Computed values

When BaFe2Se3 (Pnma) is measured, the ordered moment is 2.75 μB (for Fe, at 5 K, by neutron diffraction, on a powder). At the BEEF-vdW level, BaFe₂Se₃ (Pnma, no. 62) shows a spin magnetic moment of Fe of 2.96 μ_B.
When LaFeO3 (Pnma) is measured, the ordered moment is 4.6 μB (for Fe). According to r²SCAN+D4, orthorhombic lanthanum ferrite has a spin magnetic moment of Fe of 3.79 μ_B.